Simulation summary

1. NaScSbBr [P4/mmm], no spin: r2SCAN meta-GGA bulk modulus 40 GPa
2. RuSe2 [Pa-3], at 1.5 GPa: PET-OMAD-S (machine-learned potential) bulk modulus 153 GPa
3. Ag3Cu3N2 [P-4m2]: PET-OMat-S (machine-learned potential) bulk modulus 88 GPa
4. MgPb3S4 [Pm-3m]: DFT (PBEsol) bulk modulus 62 GPa
5. PrCo4B3 [P4/nbm]: DFT (PBE) bulk modulus 158 GPa
6. Na2AgBi [Cmcm]: r²SCAN+rVV10 bulk modulus 26 GPa
7. NbVCN [P3m1]: SevenNet-0 (machine-learned potential) bulk modulus 267 GPa
8. NaCl: DFT (PBE) bulk modulus 24 GPa; vs experimental value: bulk modulus = 24.9 GPa (single crystal, adiabatic, ultrasonic)
9. ScNiAl [Cmcm]: r2SCAN meta-GGA bulk modulus 122 GPa
10. Al3BN2P2 [P-4m2]: DFT (PBEsol) bulk modulus 152 GPa
11. cubic K2LiAlF6 [Fm-3m]: r2SCAN meta-GGA bulk modulus 58 GPa
12. Re4S3Te5 [P3m1]: rVV10 bulk modulus 39 GPa
13. La2NiOsI [P-6m2]: r2SCAN meta-GGA bulk modulus 59 GPa
14. tetragonal TiH2: DFT-LDA bulk modulus 159 GPa; vs experimental value: bulk modulus = 142 GPa (powder, synchrotron X-ray diffraction to 90 GPa)
15. PdO2 [Pnnm]: r2SCAN meta-GGA bulk modulus 208 GPa
16. NaCl-type CdS: PET-OMAD-S (machine-learned potential) bulk modulus 77 GPa; vs experimental value: CdS (P63mc): bulk modulus = 62 GPa